monoclinic ZrMo3N4 (P2/m, #10) by GGA-PBE => calculated energy gap 0.00 eV
orthorhombic NaAg2SeI (Fmm2, #42) by HSE => calculated energy gap 0.98 eV
Ti2In5C (P-3m1) by r²SCAN => formation enthalpy -0.35 eV/atom
monoclinic SrB2O2F4 (P2_1/c, #14) by GGA-PBE => ρ 3.08 g/cm³, cohesive energy per atom 5.85 eV/atom
trigonal In2AlP2As (P3m1, #156) by GFN1-xTB (tight binding) (remark: without LO-TO splitting) => highest phonon wavenumber at q = 0 (without LO–TO splitting) 412 cm^-1
tetragonal ordered Ge0.25Si0.75 (P-4m2, #115), +3% [110]/[001] shear strain by GFN1-xTB (tight binding) => strain energy Es 3.332 meV/atom, τ 1.578 GPa
hexagonal Ac3MgAlS7 (P6_3, #173) by time-dependent LDA => TDDFT principal electron energy-loss peak position 23.5 eV
cubic Th3Pt3Sb4 (I-43d, #220) by r²SCAN => magnetic moment per atom 0.00 μB/atom
cubic Li3Au (Fm-3m, #225), point defect v_Li[0] (next to 4 Au and 4 Li), periodic cell with 32 atoms by GGA-PBEsol => mean density of states in a window of roughly ±0.4 eV centred on EF 0.318 states/eV per atom
tetragonal Ag2BC2 (I4/mmm, #139) by WC => mean density of states in a window of roughly ±0.2 eV centred on EF 0.346 states/eV per atom
Cs2SnGeBr6 (R3m) by HSE => calculated energy gap 1.04 eV; vs measured: Cs2SnGeBr6 (alloy, Pm-3m): band gap 1.9 eV (diffuse reflectance)
orthorhombic Cr2Te2I (Pnma, #62) by r2SCAN+rVV10 => ρ 6.07 g/cm³, cohesive energy per atom 3.27 eV/atom, electronic density of states at the Fermi level N(EF) 0.30 per eV per atom